{"formula": "TaNaN2", "sg": "R-3m", "xc": "GGA-PBEsol", "elastic stiffness coefficient c33 [GPa]": 203.0, "elastic stiffness coefficient c44 [GPa]": 54.35, "ν_VRH": 0.213, "polycrystalline longitudinal sound velocity [km s⁻¹]": 5.845, "transverse sound velocity vt of the polycrystalline aggregate [km s⁻¹]": 3.531, "θD from elastic constants [K]": 511.0}
{"formula": "wurtzite SiC", "measured": "SiC (phase not stated): Vickers hardness 2600 kgf/mm², or 25.5 GPa, longitudinal speed of sound 13.06 km/s, transverse speed of sound 7640 m/s (ceramic, density 3.1 g/cm3, acoustic microscopy pulse echo); SiC (α, P63mc): Poisson's ratio 0.14 (ceramic, sintered)", "xc": "GGA-PBEsol", "elastic stiffness coefficient c33 [GPa]": 546.8, "elastic stiffness coefficient c44 [GPa]": 150.5, "ν_VRH": 0.173, "empirically predicted hardness HV [GPa]": 27.98, "polycrystalline longitudinal sound velocity [km s⁻¹]": 12.07, "transverse sound velocity vt of the polycrystalline aggregate [km s⁻¹]": 7.587}
{"formula": "Ru3Nb2Ti", "sg": "P4/mmm", "xc": "GGA-PBEsol", "elastic stiffness coefficient c33 [GPa]": 324.1, "elastic stiffness coefficient c44 [GPa]": 81.23, "free-carrier plasma energy averaged over all directions [eV]": 5.297, "ab-plane unscreened plasma frequency [eV]": 5.396, "bare c-axis plasma frequency ωp,c [eV]": 5.094, "mean ρ0 × λ over crystal directions [10⁻¹⁶ Ω m²]": 7.642}
{"formula": "InScAl2N4", "sg": "P4mm", "xc": "GGA-PBEsol", "elastic stiffness coefficient c33 [GPa]": 347.3, "elastic stiffness coefficient c44 [GPa]": 161.8, "ν_VRH": 0.223, "polycrystalline longitudinal sound velocity [km s⁻¹]": 8.525, "transverse sound velocity vt of the polycrystalline aggregate [km s⁻¹]": 5.088, "θD from elastic constants [K]": 770.6}
{"formula": "VTi2CN2", "sg": "I4/mmm", "xc": "GGA-PBEsol", "elastic stiffness coefficient c33 [GPa]": 580.0, "elastic stiffness coefficient c44 [GPa]": 171.9, "free-carrier plasma energy averaged over all directions [eV]": 5.755, "ab-plane unscreened plasma frequency [eV]": 6.751, "bare c-axis plasma frequency ωp,c [eV]": 2.864, "mean ρ0 × λ over crystal directions [10⁻¹⁶ Ω m²]": 8.389}
{"formula": "ThCr2Si2-type Co2ScSi2", "xc": "GGA-PBEsol", "elastic stiffness coefficient c33 [GPa]": 303.1, "elastic stiffness coefficient c44 [GPa]": 100.8, "ν_VRH": 0.261, "polycrystalline longitudinal sound velocity [km s⁻¹]": 7.410, "transverse sound velocity vt of the polycrystalline aggregate [km s⁻¹]": 4.213, "θD from elastic constants [K]": 589.1}
{"formula": "GaPt3", "sg": "I4/mcm", "xc": "GGA-PBEsol", "elastic stiffness coefficient c33 [GPa]": 320.6, "elastic stiffness coefficient c44 [GPa]": 94.81, "ν_VRH": 0.365, "polycrystalline longitudinal sound velocity [km s⁻¹]": 4.319, "transverse sound velocity vt of the polycrystalline aggregate [km s⁻¹]": 1.992, "θD from elastic constants [K]": 272.5}
{"formula": "Ge3C", "sg": "P-4m2", "xc": "GGA-PBEsol", "elastic stiffness coefficient c33 [GPa]": 183.3, "elastic stiffness coefficient c44 [GPa]": 84.52, "ν_VRH": 0.234, "empirically predicted hardness HV [GPa]": 9.926, "polycrystalline longitudinal sound velocity [km s⁻¹]": 5.777, "transverse sound velocity vt of the polycrystalline aggregate [km s⁻¹]": 3.404}
{"formula": "beta-AgI", "sg": "P63mc", "measured": "C33 35.4 GPa (β, single crystal, 298 K, constant electric field), C44 3.7 GPa (wurtzite, 298 K), Poisson's ratio 0.413 (wurtzite, 298 K, Hill average of measured single-crystal constants, ultrasonic pulse), Debye temperature 116 K (β, single crystal); AgI (B3, F-43m): longitudinal speed of sound 2.28 km/s (polycrystal); AgI (phase not stated): transverse speed of sound 0.88 km/s (298 K)", "xc": "GGA-PBEsol", "elastic stiffness coefficient c33 [GPa]": 48.00, "elastic stiffness coefficient c44 [GPa]": 5.48, "ν_VRH": 0.413, "polycrystalline longitudinal sound velocity [km s⁻¹]": 2.706, "transverse sound velocity vt of the polycrystalline aggregate [km s⁻¹]": 1.044, "θD from elastic constants [K]": 109.3}
{"formula": "zircon-type LuAsO4", "xc": "GGA-PBEsol", "elastic stiffness coefficient c33 [GPa]": 338.8, "elastic stiffness coefficient c44 [GPa]": 69.11, "ν_VRH": 0.309, "polycrystalline longitudinal sound velocity [km s⁻¹]": 5.813, "transverse sound velocity vt of the polycrystalline aggregate [km s⁻¹]": 3.058, "θD from elastic constants [K]": 436.8}
{"formula": "BaLiSb", "sg": "P63/mmc", "xc": "GGA-PBEsol", "elastic stiffness coefficient c33 [GPa]": 44.85, "elastic stiffness coefficient c44 [GPa]": 27.89, "ν_VRH": 0.197, "polycrystalline longitudinal sound velocity [km s⁻¹]": 3.725, "transverse sound velocity vt of the polycrystalline aggregate [km s⁻¹]": 2.287, "θD from elastic constants [K]": 239.9}
{"formula": "ZnBeSe2", "sg": "R3m", "xc": "GGA-PBEsol", "elastic stiffness coefficient c33 [GPa]": 145.8, "elastic stiffness coefficient c44 [GPa]": 33.56, "ν_VRH": 0.277, "polycrystalline longitudinal sound velocity [km s⁻¹]": 4.957, "transverse sound velocity vt of the polycrystalline aggregate [km s⁻¹]": 2.752, "θD from elastic constants [K]": 338.6}
{"formula": "InSc2N3", "sg": "I4/mmm", "case": "+2.4% strain applied along the [001] axis", "xc": "GGA-PBEsol", "elastic stiffness coefficient c33 [GPa]": 260.3, "elastic stiffness coefficient c44 [GPa]": 132.5, "strain energy [meV/atom]": 5.078, "σ (uniaxial, tension positive) [GPa]": 5.765, "ν_VRH": 0.221, "polycrystalline longitudinal sound velocity [km s⁻¹]": 7.840}
{"formula": "AlScN2", "sg": "P-4m2", "xc": "GGA-PBEsol", "elastic stiffness coefficient c33 [GPa]": 226.8, "elastic stiffness coefficient c44 [GPa]": 70.25, "ν_VRH": 0.346, "polycrystalline longitudinal sound velocity [km s⁻¹]": 8.549, "transverse sound velocity vt of the polycrystalline aggregate [km s⁻¹]": 4.147, "θD from elastic constants [K]": 601.4}
{"formula": "ScNaS2", "sg": "R-3m", "xc": "GGA-PBEsol", "elastic stiffness coefficient c33 [GPa]": 86.13, "elastic stiffness coefficient c44 [GPa]": 32.25, "ν_VRH": 0.232, "polycrystalline longitudinal sound velocity [km s⁻¹]": 6.130, "transverse sound velocity vt of the polycrystalline aggregate [km s⁻¹]": 3.622, "θD from elastic constants [K]": 442.6}
{"formula": "AlBNAs", "sg": "R3m", "case": "-3% strain applied along the [0001] axis", "xc": "GGA-PBEsol", "elastic stiffness coefficient c33 [GPa]": 381.5, "elastic stiffness coefficient c44 [GPa]": 73.38, "strain energy [meV/atom]": 12.25, "σ (uniaxial, tension positive) [GPa]": -10.69, "ν_VRH": 0.240, "polycrystalline longitudinal sound velocity [km s⁻¹]": 8.378}
{"formula": "LiBO2", "sg": "I-42d", "case": "-0.75% biaxial strain in the (001) plane", "xc": "GGA-PBEsol", "elastic stiffness coefficient c33 [GPa]": 234.9, "elastic stiffness coefficient c44 [GPa]": 166.9, "strain energy [meV/atom]": 0.589, "average in-plane normal stress (+ tensile, − compressive) [GPa]": -1.692, "ν_VRH": 0.226, "polycrystalline longitudinal sound velocity [km s⁻¹]": 10.55}
{"formula": "Al5RhMo2", "sg": "P4/mmm", "xc": "GGA-PBEsol", "elastic stiffness coefficient c33 [GPa]": 242.0, "elastic stiffness coefficient c44 [GPa]": 88.55, "ν_VRH": 0.317, "polycrystalline longitudinal sound velocity [km s⁻¹]": 6.434, "transverse sound velocity vt of the polycrystalline aggregate [km s⁻¹]": 3.328, "θD from elastic constants [K]": 452.6}
{"formula": "IrRu", "sg": "P4/mmm", "case": "using the NbIr cell parameters", "xc": "r²SCAN", "elastic stiffness coefficient c33 [GPa]": 369.3, "elastic stiffness coefficient c44 [GPa]": 178.8, "free-carrier plasma energy averaged over all directions [eV]": 8.939, "ab-plane unscreened plasma frequency [eV]": 9.083, "bare c-axis plasma frequency ωp,c [eV]": 8.645, "mean ρ0 × λ over crystal directions [10⁻¹⁶ Ω m²]": 4.229}
{"formula": "TaHfC2", "sg": "P4/nmm", "xc": "GGA-PBEsol", "elastic stiffness coefficient c33 [GPa]": 676.3, "elastic stiffness coefficient c44 [GPa]": 192.7, "ν_VRH": 0.201, "polycrystalline longitudinal sound velocity [km s⁻¹]": 6.528, "transverse sound velocity vt of the polycrystalline aggregate [km s⁻¹]": 3.992, "θD from elastic constants [K]": 581.0}
{"formula": "Nb3CN2", "sg": "I4/mmm", "xc": "r²SCAN", "elastic stiffness coefficient c33 [GPa]": 580.3, "elastic stiffness coefficient c44 [GPa]": 116.8, "free-carrier plasma energy averaged over all directions [eV]": 7.984, "ab-plane unscreened plasma frequency [eV]": 9.310, "bare c-axis plasma frequency ωp,c [eV]": 4.228, "mean ρ0 × λ over crystal directions [10⁻¹⁶ Ω m²]": 6.223}
{"formula": "delafossite AlCuO2", "sg": "R-3m", "xc": "GGA-PBEsol", "elastic stiffness coefficient c33 [GPa]": 581.0, "elastic stiffness coefficient c44 [GPa]": 37.95, "ν_VRH": 0.304, "polycrystalline longitudinal sound velocity [km s⁻¹]": 7.545, "transverse sound velocity vt of the polycrystalline aggregate [km s⁻¹]": 4.004, "θD from elastic constants [K]": 619.9}
{"formula": "Rb3TaO8", "sg": "I-42m", "xc": "GGA-PBEsol", "elastic stiffness coefficient c33 [GPa]": 42.65, "elastic stiffness coefficient c44 [GPa]": 10.31, "ν_VRH": 0.303, "polycrystalline longitudinal sound velocity [km s⁻¹]": 3.309, "transverse sound velocity vt of the polycrystalline aggregate [km s⁻¹]": 1.761, "θD from elastic constants [K]": 229.8}
{"formula": "AlB2-type ZrB2", "sg": "P6/mmm", "measured": "C33 436 GPa (single crystal, 300 K, rectangular parallelepiped resonance), C44 248 GPa (hexagonal), Poisson's ratio 0.144 (AlB2 type)", "xc": "GGA-PBEsol", "elastic stiffness coefficient c33 [GPa]": 450.4, "elastic stiffness coefficient c44 [GPa]": 262.7, "maximum phonon frequency at Γ (simulation cell) [1/cm]": 782.9, "ν_VRH": 0.136, "polycrystalline longitudinal sound velocity [km s⁻¹]": 9.607, "transverse sound velocity vt of the polycrystalline aggregate [km s⁻¹]": 6.234}
{"formula": "LiIO3", "sg": "P63", "measured": "C33 56.7 GPa (point group 6, single crystal), C44 18 GPa (α, single crystal, constant electric field), Poisson's ratio 0.232 (hexagonal, 293 K, Hill average from single-crystal elastic constants, ultrasonic pulse), longitudinal speed of sound 3.864 km/s (hexagonal, 298 K, Hill average of measured adiabatic single-crystal elastic constants), transverse speed of sound 2.205 km/s (hexagonal, 293 K, Hill average from single-crystal elastic constants, ultrasonic pulse), Debye temperature 311.2 K (hexagonal, 298 K, from elastic constants, Hill average of single-crystal elastic constants)", "xc": "GGA-PBEsol", "elastic stiffness coefficient c33 [GPa]": 59.23, "elastic stiffness coefficient c44 [GPa]": 23.50, "ν_VRH": 0.214, "polycrystalline longitudinal sound velocity [km s⁻¹]": 4.027, "transverse sound velocity vt of the polycrystalline aggregate [km s⁻¹]": 2.429, "θD from elastic constants [K]": 341.7}
{"formula": "ZnO", "case": "biaxially strained by +2.4% in the (0001) plane", "measured": "unstrained ZnO (P63mc): C33 210.9 GPa (single crystal), Poisson's ratio 0.35, longitudinal speed of sound 6.4 km/s (300 K); unstrained ZnO (wurtzite, P63mc): C44 44.3 GPa", "xc": "GGA-PBEsol", "elastic stiffness coefficient c33 [GPa]": 170.2, "elastic stiffness coefficient c44 [GPa]": 39.81, "strain energy [meV/atom]": 7.772, "average in-plane normal stress (+ tensile, − compressive) [GPa]": 4.891, "ν_VRH": 0.359, "polycrystalline longitudinal sound velocity [km s⁻¹]": 5.754}
{"formula": "rutile ZnF2", "sg": "P42/mnm", "measured": "C33 192.2 GPa, C44 39.5 GPa, Poisson's ratio 0.341 (rutile, 298 K, Hill average of single-crystal constants, ultrasonic pulse)", "xc": "GGA-PBEsol", "elastic stiffness coefficient c33 [GPa]": 198.5, "elastic stiffness coefficient c44 [GPa]": 34.42, "ν_VRH": 0.357}
{"formula": "ZnAl2Se4", "sg": "I-4", "xc": "DFT-LDA", "elastic stiffness coefficient c33 [GPa]": 71.38, "elastic stiffness coefficient c44 [GPa]": 39.39, "ν_VRH": 0.254, "polycrystalline longitudinal sound velocity [km s⁻¹]": 4.318, "transverse sound velocity vt of the polycrystalline aggregate [km s⁻¹]": 2.480, "θD from elastic constants [K]": 289.4}